DFT results

Sr2TeSe2 in I4/mmm, at 3 GPa by PBEsol → volume 27.7 Å³/atom
Li3Ga2 in R-3m by r²SCAN → volume 14.9 Å³/atom [experimental value: volume = 15.30 Å³/atom (diffraction)]
Ba4Ta2WO12 in R3m by r²SCAN → volume 14.3 Å³/atom
Cr4Cd2CAs in P-3m1 by r²SCAN (remark: not the ground state; doubtful) → volume 13.5 Å³/atom
Ti3Se5 in C2/c, +1.2% uniaxial strain along [010] by r²SCAN → volume 21.0 Å³/atom
GaAl4Sb5 in I-4m2 by r²SCAN → volume 29.4 Å³/atom
MnSiO3 in C2/c by r2SCAN+U → volume 11.6 Å³/atom [experimental value: MnSiO3 (P-1): volume = 11.60 Å³/atom (diffraction)]
VNbCN in C2/m, at 12 GPa by PET-MAD-S 1.6 (machine-learned potential) → volume 9.7 Å³/atom